DFT results

Formula, Symmetry, Case, experiment, Method, Remark, Result
La4ZnTe3, "Pm-3m, no. 221", -, -, r²SCAN+rVV10, -, volume 33 Å³/atom
SiO2, Ibam, electrons, -, r²SCAN + SOC, -, Seebeck coefficient at 900 K (doping 1e+18 per cm³) -549 μV/K; Seebeck coefficient at 900 K (doping 1e+19 per cm³) -352 μV/K; Seebeck coefficient at 900 K (doping 1e+20 per cm³) -168 μV/K
KNO3 phase IV, Pnma, electrons, -, r²SCAN + SOC, "The electrons are so heavy that they may hop rather than move in bands, which the calculation assumes", highest power factor over relaxation time (300 K) 12 ×10¹⁰ W/(m K² s); highest power factor over relaxation time (600 K) 15 ×10¹⁰ W/(m K² s); highest power factor over relaxation time (900 K) 14 ×10¹⁰ W/(m K² s)
DyCu2Pb, "Fm-3m, no. 225", -, -, r²SCAN, -, elastic constant C12 60.51 GPa; elastic constant C44 29.86 GPa; largest spin moment on one atom 4.626 μB; Poisson's ratio (Hill average) 0.360; longitudinal speed of sound in a polycrystal 2.990 km/s; transverse speed of sound in a polycrystal 1.399 km/s
KZnGaAs2, "Pnma, no. 62", "wavelength: 940, thickness: 600, diameter: 5, bias: 1.2, gap: HSE06, bands: hse06", -, "HSE06, with r²SCAN's spin-orbit correction", -, calculated band gap in the photodiode 0.78 eV
orthorhombic SrCuO2, -, P = 7.5 GPa, "SrCuO2 (Cmcm): optical gap 1.42 eV (roughly, for light polarised along the Cu–O chains, at 300 K, by optical absorption and photoreflectance, on a single crystal)", HSE06, -, calculated band gap 0.0 eV
LiSb3O4Cl2, Amm2, -, -, DD-RSH-CAM, -, calculated smallest direct gap 4.038 eV
PbSm2ZrO7, "Pmm2, no. 25", -, -, r²SCAN, 4f moments left out, net moment 0.0 μB/atom
KEu2I5, "P21/c, no. 14", -, -, r²SCAN+rVV10, -, field gradient Vzz (K) -0.77 ×10²¹ V/m²; field gradient's asymmetry (K) 0.92; quadrupole coupling size (K) 1.12 MHz; highest NQR line (K) 0.634 MHz
Ba2LaIr3O12, R-3m, -, -, r²SCAN, -, log moment slope with log volume 0.59; hydrostatic bulk modulus 113 GPa
MnHfO4, P2/c, -, -, r²SCAN+U and HSE06, -, strongest infrared line 429 cm-1; strongest infrared line's intensity 1661 km/mol; total infrared intensity 7099 km/mol; highest polar longitudinal frequency 778 cm-1
Y2NiCu, "P21/m, no. 11", -, -, r²SCAN, -, resistivity times mean free path along worst axis 26.2 ×10⁻¹⁶ Ω m²